Simulation summary

| formula | symmetry | system | theory | remark | result | observed |
|---|---|---|---|---|---|---|
| K$_2$CdGeSe$_4$ | #82 | - | r2SCAN | - | onset of strong absorption (10 per μm) 2.750 eV; reflectance at 589 nm 19.99 %; refractive index at 589 nm 2.617; extinction coefficient at 589 nm 0.036; refractive index at 193 nm 1.990; extinction coefficient at 193 nm 1.494 | - |
| Ti$_2$PdFeZn$_2$In$_2$ | #115 | - | r2SCAN | doubtful; without LO-TO splitting | top optical phonon 248 cm-1 | - |
| Rb$_4$BeO$_3$ | #2 | - | r2SCAN | - | distance to the next valence band 0.01 eV | - |
| AgAl$_6$ | #12 | - | PBEsol | - | lowest optical phonon at the zone centre (negative if imaginary) 75.62 cm⁻¹; electron-phonon coupling constant λ 0.489; electrons' mean free path at 300 K 12.35 nm | - |
| orthorhombic SrPbO3 | Pnma | (100) surface, ending in 2 O over SrO | r2SCAN | - | surface energy 1.04 J/m2 | - |
| Sn$_2$P$_2$Se$_6$ | #7 | - | r2SCAN+rVV10 | - | calculated least direct gap with spin-orbit coupling 1.72 eV | band gap = 2.0 eV (77 K) |
| Ni$_8$N | #225 | - | r2SCAN | - | lowest optical phonon at the zone centre (negative if imaginary) 101.6 cm⁻¹ | - |
| CuTiO$_3$ | #2 | - | a learned potential, harmonic, on a structure that the potential relaxed and DFT didn't | - | lowest optical phonon at Γ (negative if imaginary) by a learned potential 133 cm⁻¹; highest phonon at Γ without the LO shift by a learned potential 754 cm⁻¹; lowest phonon among the waves that double the cell (negative if imaginary) by a learned potential 87 cm⁻¹; most imaginary phonon (negative, or 0 if there is none) by a learned potential 0 cm⁻¹; top of the phonon spectrum by a learned potential 829 cm⁻¹; mean phonon frequency by a learned potential 379 cm⁻¹ | - |
| LaScF6 | Fm-3m | - | r2SCAN | - | vibrational free energy (50 K) 42 meV/atom; vibrational free energy (100 K) 38 meV/atom; vibrational free energy (200 K) 19 meV/atom; vibrational free energy (298 K) -9 meV/atom; vibrational free energy (600 K) -134 meV/atom; vibrational free energy (1000 K) -359 meV/atom | - |
| rhombohedral perovskite LaCuO$_3$ | - | - | r2SCAN | With all its spins parallel, the crystal lies 90 meV per spin above this order in r2SCAN, which is far less than in the model. So its spins don't follow the model, and none of these values can be relied on | mean spins with what they induce (Cu) 0.97 μB | - |
| Ge$_2$SnS$_2$Te | #156 | - | PBEsol | doubtful: it relaxed to a cell whose proportions differ from the given one's by over 8% | elastic Debye temperature 251.7 K | - |
| Mg$_8$In$_3$ | #12 | - | r2SCAN | - | plasma frequency 6.80 eV; rms Fermi velocity 10.2 ×10⁵ m/s; resistivity times mean free path 11.5 ×10⁻¹⁶ Ω m²; lowest plasma frequency 6.42 eV; highest plasma frequency 7.06 eV; resistivity times mean free path along best axis 10.7 ×10⁻¹⁶ Ω m² | - |